compound  symmetry  case  expt.  method  result
delafossite copper(I) aluminate  R-3m, no. 166  -  -  PBEsol+D3  c33 593.9 GPa; c44 22.99 GPa; Hill-averaged Poisson ratio 0.328; isotropic aggregate V_P 7.371 km s⁻¹; transverse acoustic velocity v_T in polycrystalline form 3.733 km s⁻¹; elastic Debye temperature θ_D 582.2 K
TiHfC2  I41/amd  -  -  DFT (PBEsol)  c33 536.1 GPa; c44 166.2 GPa; Hill-averaged Poisson ratio 0.209; isotropic aggregate V_P 7.287 km s⁻¹; transverse acoustic velocity v_T in polycrystalline form 4.418 km s⁻¹; elastic Debye temperature θ_D 651.2 K
theta-TaN  P-6m2  -  -  DFT (PBEsol)  c33 861.6 GPa; c44 256.7 GPa; Hill-averaged Poisson ratio 0.215; isotropic aggregate V_P 6.820 km s⁻¹; transverse acoustic velocity v_T in polycrystalline form 4.110 km s⁻¹; elastic Debye temperature θ_D 615.5 K
rutile stannic oxide  P4₂/mnm, no. 136  relaxed from the Pnnm structure  C33 449.6 GPa (single crystal), C44 103.1 GPa (single crystal, 300 K), Poisson's ratio 0.29 (298 K)  DFT (PBEsol)  c33 406.2 GPa; c44 89.66 GPa; energy difference ΔE vs. the rutile-type polymorph 0.000 meV/atom; Hill-averaged Poisson ratio 0.301